Simulation summary

- K2PdSe2 (Immm), valence-band holes: r2SCAN + spin-orbit coupling (remark: The undoped crystal's own electrons and holes change the coefficient by 10 μV/K or more up to 10¹⁹ per cm³ at 900 K, and the second set's often at heavier doping and lower temperature too. Those values, of which some even have their sign reversed, hang on the gap, and on giving electrons and holes the same relaxation time. r2SCAN usually makes a gap too narrow. HSE06 gives these bands a gap of 1.62 eV) thermoelectric power at 600 K and a carrier density of 1e+18 cm⁻³ 800 μV K⁻¹, thermoelectric power at 600 K and a carrier density of 1e+19 cm⁻³ 604 μV K⁻¹, thermoelectric power at 600 K and a carrier density of 1e+20 cm⁻³ 406 μV K⁻¹, thermoelectric power at 600 K and a carrier density of 1e+21 cm⁻³ 209 μV K⁻¹
- Cr5Rh (P4/mmm): SevenNet-0 (machine-learned potential) bulk modulus K 222 GPa
- SrLaZn4 (P6/mmm): DFT (r2SCAN) E_form -0.32 eV/atom
- thortveitite-type Sc2Ge2O7 (C2/m), interstitial H, in the growth that favours it most: r2SCAN with HSE06 band edges (remark: The perfect crystal gains by a distortion that a defect or a carrier set off in another calculation, so it is probably unstable at 0 K, and these numbers are for the undistorted form) formation energy for E_F in the middle of the band gap 0.37 eV
- Ca4Cu3Al (Pmm2): DFT (r2SCAN) Re(ε) at 633 nm -9.3, dielectric loss factor ε″ at 633 nm wavelength 8.7
- Th2(CN2)N2 (I4/mmm): r2SCAN + spin-orbit coupling spin-splitting energy ΔE (VB) 0.00 meV, VB spin-splitting coefficient α 0.00 eV Å, conduction-band spin splitting 0.00 meV, spin-splitting coefficient α for conduction electrons 0.00 eV Å
- sodium azide (NaN3) (R-3m): DFT (r2SCAN) avg. Bader vol. (Na) 8.7 Å^3, avg. Bader vol. (N) 16.2 Å^3
- CuFeAlO4 (P4122), at T = 600 K: r2SCAN+U median free path of the heat carriers 16 nm, median heat-carrier speed 3.7 km s⁻¹, median relaxation time of heat-carrying phonons 3.6 ps
- triiron silicide (Fe3Si) (Fm-3m): DFT-PBEsol E_form -0.39 eV/atom; vs experiment: formation enthalpy = -93.8 kJ/mol (298 K)
- SrGeTeO6 (P312): DFT (r2SCAN) maximum phonon frequency 740 1/cm, highest longitudinal-optic mode frequency at the Brillouin zone centre 740 1/cm, first moment of the normalized phonon density of states 396 1/cm, Debye temperature from the mean phonon frequency 759 K, width of the largest phonon bandgap 50 1/cm, vibrational zero-point energy 73.6 meV/atom
- digallium pentatelluride (Ga2Te5) (I4/m): hybrid DFT (HSE06) calculated energy band gap 1.63 eV; vs experiment: Ga2Te5 (I4/m): smallest direct gap = 1.36 eV (film, optical absorption corrected for scattering)
- LaOs2 contact to 6H-SiC (000-1): DFT (r2SCAN) interfacial energy 0.82 J/m²
- tungsten oxytetrabromide (WOBr4) (I4), Nb atom occupying a W lattice site (NbW): hybrid DFT (HSE06) (remark: further charges may be stable) (0/-1) thermodynamic transition level above the valence band edge 0.81 eV, (0/-1) thermodynamic transition level below the conduction band edge 0.99 eV
- CaIn2Sb2 (R-3m): r2SCAN+rVV10 3d-projected local density of states at the Fermi level per eV per calcium atom 0.010, 5s-projected local density of states at the Fermi level per eV per indium atom 0.029, 5p-projected local density of states at the Fermi level per eV per indium atom 0.008, 5s-projected local density of states at the Fermi level per eV per antimony atom 0.003, 5p-projected local density of states at the Fermi level per eV per antimony atom 0.032
- Hf2InAlC (P4/mmm): MS2 mean density of states in a window of roughly ±0.2 eV centred on E_F 0.575 states/eV per atom
- Li4HfRuO6 (C2): DFT (r2SCAN) average partial charge on lithium by Bader partitioning 0.90 e, average partial charge on hafnium by Bader partitioning 2.63 e, average partial charge on ruthenium by Bader partitioning 1.74 e, average partial charge on oxygen by Bader partitioning -1.33 e